Computed values

AgIrBr2F4 (P-1) / r2SCAN / states at Fermi level with spin-orbit coupling 0.32 per eV per atom
Sr2Mg3Al (R-3m) / r2SCAN / permittivity at 633 nm (ε1) -12 / permittivity at 633 nm (ε2) 11
CaLaSi2 (Pmc21) / r2SCAN / field gradient Vzz (Ca) 0.69 ×10²¹ V/m² / field gradient's asymmetry (Ca) 0.25 / quadrupole coupling size (Ca) 0.684 MHz / highest NQR line (Ca) 0.146 MHz / field gradient Vzz (La) 7.27 ×10²¹ V/m² / field gradient's asymmetry (La) 0.27
KLiI2 (Cmcm) / r2SCAN+rVV10 / electron mass (along a) 0.33 m_e / electron mass (along b) 0.35 m_e / electron mass (along c) 0.35 m_e
Y6Au5Sn (Cmmm), (010) surface, 7.6 Å film / PBEsol / surface energy 1.08 J/m²
AgAlP2S6 (Fdd2) / r2SCAN / bulk modulus 28 GPa
RhSbS (P213) / r2SCAN + SOC (remark: The undoped crystal's own electrons and holes change the coefficient by 10 μV/K or more up to 10¹⁸ per cm³ at 900 K, and the second set's often at heavier doping and lower temperature too. Those values hang on the gap, and on giving electrons and holes the same relaxation time. r2SCAN usually makes a gap too narrow. HSE06 gives these bands a gap of 1.43 eV) / undoped carriers of each sign (600 K) 1.6e+16 per cm³ / undoped carriers of each sign (900 K) 8.8e+17 per cm³
VRhZn (P4/nmm) / vdW-DF3-opt2 / volume 13.4 Å³ per atom
Rb2ZrSeS2 (Cmcm) / r2SCAN+rVV10 shifted to the HSE06 gap / theoretical onset above band gap 0.10 eV / onset of direct absorption at 10 per μm 2.92 eV / direct absorption at 589 nm 0.00 per μm / efficiency of an ideal solar cell 0.5 μm thick by direct absorption 12.7 %
TlCuBiCl6 (C2) / r2SCAN / lattice constant a 7.013 Å / lattice constant b 11.39 Å / lattice constant c 6.918 Å
InGaBP3 (P3m1), biaxially strained by -1% in the (0001) plane / HSE06 / theoretical band gap 0.97 eV
TaWZn4 (F-43m) / r2SCAN / unscreened plasma energy of free electrons 3.62 eV / lowest plasmon 17.37 eV / sunlight absorbed by an opaque piece 47 % / daylight through a 10 nm film 23 % / mean interband ε2 from 800 to 2500 nm 29
L12 TiPd3, [111] axis strained uniaxially by -1.2% / r2SCAN / volume 14.7 Å³ per atom [measured: unstrained TiPd3 (Pm-3m): volume 13.94 Å³/atom (diffraction)]
NaLaSeS (R3m) / r2SCAN+rVV10 shifted to the HSE06 gap / onset of direct absorption at 1 per μm 3.61 eV / theoretical onset above band gap 0.55 eV / onset of direct absorption at 10 per μm 3.63 eV / direct absorption at 589 nm 0.00 per μm / efficiency of an ideal solar cell 0.5 μm thick by direct absorption 0.7 %
Ni5RuRh6 (Cmmm) / r2SCAN / nearest neighbours (Ni–Rh) 2.58 Å / nearest neighbours (Ru–Rh) 2.61 Å
Sc(BH4)3 (Fm-3c) / r2SCAN / energy above hull 0.0 meV/atom / cohesive energy 3.43 eV/atom / density 1.05 g/cm³
Cs2K2Cu3Ag (Pmm2) / HSEsol+SOC / theoretical band gap 0.00 eV
Cd4ZnSe5 (R3m) / r2SCAN (remark: signs depend on the cell's orientation) / second-harmonic coefficient (d33) 43.4 pm/V / second-harmonic coefficient (d22) -24.3 pm/V / second-harmonic coefficient (d31) -15.5 pm/V
TlPuGeO5 (P-1) / r2SCAN / mean electron effective mass 20.00 electron masses
Rh4AsP (R-3m) / r2SCAN / absorption of a small sphere in water (400 to 700 nm) 19 μm²/μm³ / absorption of a small sphere in water (700 to 1350 nm) 7.7 μm²/μm³
baddeleyite (ZrO2), (Cl_O + Ca_Zr) complex / HSE06 / transition level above valence band (-1/-2) 5.05 eV / transition level below conduction band (-1/-2) 0.16 eV
LiVO2F2 (P21/c) / r2SCAN / electrons per atom (filled shells, V 3d) 2.8 / band centre from the valence band top (filled shells, V 3d) -3.32 eV / electrons per atom (filled shells, O 2p) 4.7 / band centre from the valence band top (filled shells, O 2p) -2.12 eV / electrons per atom (filled shells, F 2p) 5.6 / band centre from the valence band top (filled shells, F 2p) -2.76 eV
SrAl4O7 (C2/c), O_i center / r2SCAN with HSE06 band edges (remark: further charges may be stable) / unpaired electrons (charge 0) 0.00 / unpaired electrons (charge -1) 1 / unpaired electrons (charge -2) 0.00
Ti4Co7Si6 (Im-3m) / r2SCAN (remark: metallic, and in good metals electrons carry most of the heat) / electronic thermal conductivity by Wiedemann Franz at 300 K 4.3 W/(m K) / bulk over shear modulus 1.57 / longitudinal sound speed 7.82 km/s / transverse sound speed 4.59 km/s / mean sound speed 5.08 km/s / Debye temperature 660 K / minimum lattice thermal conductivity 1.8 W/(m K)
(001) ZrPdAu2 surface (Pmmn) / r2SCAN (remark: on (001), nearest to Au) / energy of H2's fragments side by side in r2SCAN -0.05 eV
Ba6SnNb4O18 (R-3m), N_O center, Wyckoff site 18h, x = 0.16, y = 0.84, z = 0.69 / r2SCAN with HSE06 band edges / unpaired electrons (charge +2) 1 / unpaired electrons (charge 0) 1 / unpaired electrons (charge -1) 0.00
Ni6Ga4AlIn (I4/mmm) / r2SCAN (remark: without LO-TO splitting) / highest zone-center phonon frequency 272 cm⁻¹
Zr3NbRu4 (Pmmm) / r2SCAN / field gradient Vzz (Nb) 0.90 ×10²¹ V/m² / field gradient's asymmetry (Nb) 0.38 / quadrupole coupling size (Nb) 6.93 MHz / highest NQR line (Nb) 1.14 MHz
Cu2S (P-3m1) / HSE06+D3 / density 6.46 g/cm³ / energy above competing phases 239 meV/atom [measured: Cu2S (chalcocite, orthorhombic): density 5.6 g/cm³]
quadruple perovskite DyCu3Mn4O12 / r2SCAN+U / electrons per atom (filled shells, Dy 5d) 1.1 / band centre from the Fermi level (filled shells, Dy 5d) -4.40 eV / electrons per atom (filled shells, Cu 3d) 9.2 / band centre from the Fermi level (filled shells, Cu 3d) -4.30 eV / electrons per atom (filled shells, Mn 3d) 4.8 / band centre from the Fermi level (filled shells, Mn 3d) -5.04 eV
Cs3Tm3NpS8 (R-3m) / r2SCAN+rVV10 / volume 29.5 Å³ per atom
Ag2GaAlTe4 (I-4), V_Al center / r2SCAN+rVV10 with HSE06 band edges (remark: further charges may be stable) / transition level above valence band (-2/-3) 1.11 eV / transition level below conduction band (-2/-3) 0.53 eV